DFT results

1. AgMgInF6 (P42nm): r²SCAN (remark: signs depend on the cell's orientation) r51 (electronic contribution) 0.54 pm/V, r33 (electronic contribution) -0.24 pm/V, r13 (electronic contribution) 0.56 pm/V
2. Ba2TiO4 (barium orthotitanate) (No. 14), Ti 2p3/2: HSE06 binding energy relative to the valence band maximum 453.72 eV
3. Cu2AgSn (No. 225), tin-119 Mössbauer spectra: r²SCAN isomer shift (IS) at the Sn site relative to CaSnO3 or SnO2 1.75 mm/s, quadrupolar splitting for Sn 0.00 mm/s
4. Cd2SnGeP4 (No. 82), point defect Sb(Sn), in the growth regime where the defect forms most readily: r2SCAN with HSE06 band edges defect formation energy at mid-gap 0.89 eV
5. CaY2ZrO6 (No. 146), at a temperature of 300 K: r²SCAN κ_lat 9.3 W/(m·K), isotopically pure lattice thermal conductivity 9.3 W/(m·K), polycrystalline lattice thermal conductivity (100 nm grain size) 5.0 W/(m·K), phonon thermal diffusivity 3.9 mm²/s, heat capacity at constant volume (Cv) 2.37 MJ/(m³ K), anharmonic phonon linewidth as a percentage of phonon frequency (weighted by heat capacity) 1.8
6. CH4LiN3 (lithium guanidinate) (No. 14): r2SCAN+rVV10 and r2SCAN position of the strongest Raman peak 3162 cm-1, area fraction of the most intense Raman line in per cent 20, absolute Raman efficiency of the dominant peak 130 ×10⁻⁹ per cm per sr, spectrally integrated Raman efficiency (all bands) 680 ×10⁻⁹ per cm per sr, orientationally averaged clamped-ion permittivity 2.82
7. IrPtGe4 (P4/mmm): optB88-vdW theoretical bandgap energy 0.0 eV
8. LaRh6Si4 (No. 187): r²SCAN closest Rh–Si contact distance 2.42 Å, closest La–Rh contact distance 3.10 Å
9. La6In2NF (No. 225): r2SCAN+rVV10 unscreened Drude plasma frequency ħω_p 3.05 eV, lowest bulk plasmon energy 8.24 eV, Q_LSP (−ε′/ε″) at 633 nm 0.44, solar absorptivity of the opaque material 42 %, visible light transmittance of a 10 nm film 28 %, ⟨ε2^inter⟩ (800–2500 nm) 29
10. In4AlP2As3 (No. 1), point defect P(In)× (site 3 of 4), periodic cell with 30 atoms: PBEsol theoretical electronic gap between occupied and empty levels 0.067 eV
11. YBiV2O8 (No. 119): PET-OMat-S (machine-learned potential) energy of mixing ΔE_mix (reference states: YVO4 and BiVO4, both in space group I41/amd) 4.004 meV per atom
12. Ba2PdF6 (No. 64), free holes: r2SCAN + SOC (remark: The holes are so heavy that they may hop rather than move in bands, which the calculation assumes) Seebeck coefficient at 300 K and a carrier concentration of 1e+18 cm⁻³ 808 μV K⁻¹, Seebeck coefficient at 300 K and a carrier concentration of 1e+19 cm⁻³ 609 μV K⁻¹, Seebeck coefficient at 300 K and a carrier concentration of 1e+20 cm⁻³ 410 μV K⁻¹, Seebeck coefficient at 300 K and a carrier concentration of 1e+21 cm⁻³ 206 μV K⁻¹
13. Cs2SnH6 (No. 225): PBEsol (remark: without LO-TO splitting) top zone-centre optical mode 1520 cm-1
14. DyRh3C (No. 221): r²SCAN (remark: metallic, and in good metals electrons carry most of the heat) bulk/shear modulus ratio 2.60, speed of longitudinal sound waves 5.39 km s⁻¹, transverse sound velocity 2.72 km s⁻¹, average speed of sound 3.05 km s⁻¹, Debye temperature 374 K, minimal lattice thermal conductivity (k_min) 1.0 W/(m·K)
15. Cs3RuF6 (No. 12): r²SCAN saturation magnetization 0.054 T
16. Cd3SnTe4 (No. 121): r²SCAN crystal density 5.289 g/cm^3, average nearest-neighbor distance 2.879 Å, a 6.728 Å, cell parameter along the c axis 13.40 Å, ⟨d⟩ from the Te site to its 4 NNs 2.913 Å
17. CaHfN2 (No. 122): r²SCAN crystal density 6.238 g/cm^3, average nearest-neighbor distance 2.143 Å, ⟨d⟩ from the Hf site to its 4 NNs 2.055 Å
18. ZrSiO4 (zirconium silicate) (No. 141), temperature: 300: r²SCAN max. principal κL (300 K, BTE, r2SCAN) 24.15 W/(m·K), directionally averaged lattice thermal conductivity κl at 300 K for a monoisotopic composition (Peierls–Boltzmann equation, r2SCAN) 21.96 W/(m·K), four-phonon scattering fraction for heat-carrying modes at 300 K from the Boltzmann transport equation with r2SCAN 3.6 %, phonon mean-free-path at a normalised accumulated thermal conductivity of 0.5 at 300 K (Peierls–Boltzmann equation, r²SCAN) 54.1 nm, lattice contribution to the thermal conductivity along a at 300 K (Boltzmann transport, r2SCAN functional) 20.23 W/(m·K), lattice thermal cond. κ_latt ∥ b (T = 300 K, r2SCAN, Boltzmann eq.) 20.23 W/(m·K); vs measured: thermal conductivity 0.0401 W/(cm K), or 4.01 W/(m K) (zircon, single crystal, in the basal plane, 318.7 K, natural crystal with some impurity)
19. ScCoSi3 (No. 65): r²SCAN formation energy -0.6 eV/atom
20. Ca3SiO (No. 74), uniaxially strained by -3.6% along [010]: ωB97X theoretical bandgap energy 3.8 eV; vs measured: unstrained Ca3SiO (Imma): band gap 0.87 eV (powder, diffuse reflectance)
21. Sr2YCu2AlO7 (No. 46), at a temperature of 300 K: r²SCAN v_median of heat carriers along the axis of smallest κ 2.7 km s⁻¹, median relaxation time τ of the heat carriers in the most thermally resistive direction 13 ps
22. Sc6Ni7Al16 (No. 225): r²SCAN DOS at the Fermi level 0.54 per eV per atom
23. CrPSeS3 (No. 12), at a temperature of 300 K: r2SCAN+rVV10 a-axis phonon thermal conductivity κph 15 W/(m·K), κL,b 9.4 W/(m·K), κph ∥ c 2.0 W/(m·K)
24. gamma-BiB3O6 (P21/c), Ge on B's site, site 4e at 0.32 0.66 0.79: HSE06 (+/−) thermodynamic transition level above the valence band edge 3.66 eV, (+/−) thermodynamic transition level below the conduction band edge 1.27 eV